DFT results

LiVTe<sub>2</sub> (space group P6<sub>3</sub>/mmc), +2% biaxial strain in (0001), no Poisson relaxation; HSE06; computed direct gap E<sub>g</sub>,dir 0.469 eV; strain energy E<sub>s</sub> 7.351 meV atom⁻¹; avg. in-plane stress (+ = tension) 2.700 GPa
Cd3Hg2Zn3S8 (space group P3m1); PBEsol; computed direct gap E<sub>g</sub>,dir 0.558 eV
KSrSb (space group P4/nmm), on the lattice of KCaSb; r²SCAN0; computed direct gap E<sub>g</sub>,dir 2.991 eV; optical transition energy (median) 5.183 eV
ZnSe (space group P42/mnm); HSE06; computed direct gap E<sub>g</sub>,dir 2.568 eV; vs expt.: ZnSe (cubic, F-43m): band gap 2.8 eV
AcHO<sub>2</sub> (space group P2<sub>1</sub>), (100) surface, 12.7 Å thick; HSE06; computed direct gap E<sub>g</sub>,dir 4.562 eV
HfZrSi<sub>2</sub>O<sub>8</sub> (space group I-4), +1.2% (001) biaxial strain; PBEsol; computed direct gap E<sub>g</sub>,dir 4.417 eV
AgH<sub>4</sub>C<sub>2</sub>N<sub>3</sub>S<sub>2</sub> (space group P2<sub>1</sub>/c); GW (G0W0 from PBEsol); computed direct gap E<sub>g</sub>,dir 3.937 eV
C<sub>14</sub>H<sub>6</sub>Br<sub>2</sub>O<sub>2</sub> (space group P-1); r²SCAN+D3(BJ); computed direct gap E<sub>g</sub>,dir 1.460 eV
PbSbO2I (space group Cmcm), (100) surface, 11.5 Å film; LDA; computed direct gap E<sub>g</sub>,dir 1.476 eV; vs expt.: bulk PbSbO2I (alloy, I4/mmm): band gap 2.48 eV (UV/Vis diffuse reflectance)
RbReO<sub>4</sub> (space group I4<sub>1</sub>/a); evGW@r²SCAN; computed direct gap E<sub>g</sub>,dir 8.389 eV
CaGe3S4 (space group Pm), +1.2% biaxial strain in the (010) plane; GW (G0W0 from r²SCAN); computed direct gap E<sub>g</sub>,dir 1.143 eV
C<sub>4</sub>H<sub>4</sub>Cl<sub>2</sub> (space group P-1), pressure: 1.5 GPa; sX-LDA; computed direct gap E<sub>g</sub>,dir 3.103 eV
Mg<sub>4</sub>CdZnS<sub>6</sub> (space group P2/m), pressure: 8 GPa; PBEsol; computed direct gap E<sub>g</sub>,dir 1.761 eV
C<sub>20</sub>H<sub>19</sub>NO<sub>4</sub> (space group P-1), -1.2% (010) biaxial strain; RS-DDH; computed direct gap E<sub>g</sub>,dir 3.869 eV
Sc3YAl2N6 (space group P-3m1); HSE06; computed direct gap E<sub>g</sub>,dir 2.167 eV
RbTlIn<sub>2</sub>Cl<sub>4</sub> (space group P2/m), +3.6% (010) biaxial strain; HSE06; computed direct gap E<sub>g</sub>,dir 2.907 eV
Mg2GeO4 (space group Fd-3m), +3% uniaxial strain along [001]; HSE06; computed direct gap E<sub>g</sub>,dir 5.133 eV; strain energy E<sub>s</sub> 6.076 meV atom⁻¹; σ<sub>uniaxial</sub> (tensile > 0) 6.426 GPa; vs expt.: Mg2GeO4 (spinel, Fd-3m): optical gap 5.1 eV (film, spectroscopic ellipsometry)
Sr<sub>2</sub>OTe (space group P4/nmm); LDA; computed direct gap E<sub>g</sub>,dir 1.887 eV
RbSrCO<sub>3</sub>F (space group P-6m2), -1% (10-10) biaxial strain; PBEsol; computed direct gap E<sub>g</sub>,dir 4.284 eV
ZrPdSn (space group F-43m), +2% biaxial strain in the (111) plane; GW (G0W0 from PBEsol); computed direct gap E<sub>g</sub>,dir 1.404 eV
HgCd<sub>3</sub>STe<sub>3</sub> (space group P3m1); r²SCAN+rVV10; computed direct gap E<sub>g</sub>,dir 0.233 eV
Mn<sub>2</sub>RuC<sub>6</sub>As<sub>6</sub> (space group P-31m); HSE06 (remark: not the ground state); computed direct gap E<sub>g</sub>,dir 1.155 eV; maximum local spin moment 4.302 μB
InS (space group Pnnm), -2.4% (100) biaxial strain; r2SCAN; computed direct gap E<sub>g</sub>,dir 2.282 eV; vs expt.: unstrained InS (orthorhombic, Pnnm): smallest direct gap 2.58 eV (single crystal, 10 K, optical absorption)
NaLiZnSe2 (space group C2/m), (010) surface, 8.1 Å film; HISS; computed direct gap E<sub>g</sub>,dir 3.133 eV
hexagonal-diamond Ge (space group P63/mmc), +4.5% shear strain between [0001] and [11-20]; HSE06; computed direct gap E<sub>g</sub>,dir 0.212 eV
CaMgTe<sub>2</sub> (space group R-3m); LMBJ; computed direct gap E<sub>g</sub>,dir 3.136 eV
MgZn<sub>3</sub>S<sub>3</sub>Te (space group P3m1); PBEsol0; computed direct gap E<sub>g</sub>,dir 1.916 eV
ZrSnSe4 (space group Imm2); HSE06; computed direct gap E<sub>g</sub>,dir 1.309 eV
MgCu<sub>2</sub>SiSSe<sub>3</sub> (space group Cm), -0.8% (001) biaxial strain; DD-r²SCANH; computed direct gap E<sub>g</sub>,dir 2.498 eV
In<sub>2</sub>AlGaP<sub>3</sub>As (space group Cm), +0.5% (010) biaxial strain; DD-r²SCANH; computed direct gap E<sub>g</sub>,dir 1.856 eV
Ga2AlN3 (space group Cm), Cm order with 39% unlike pairs; LDA; computed direct gap E<sub>g</sub>,dir 2.582 eV; vs expt.: Ga2AlN3 (alloy, P63mc): band gap 4.09 eV (film, photoluminescence peak)
In<sub>4</sub>TeSe<sub>2</sub>S (space group Cm), -4.5% (100) biaxial strain; HSE06+D3(BJ); computed direct gap E<sub>g</sub>,dir 1.575 eV; strain energy E<sub>s</sub> 34.64 meV atom⁻¹; avg. in-plane stress (+ = tension) -4.537 GPa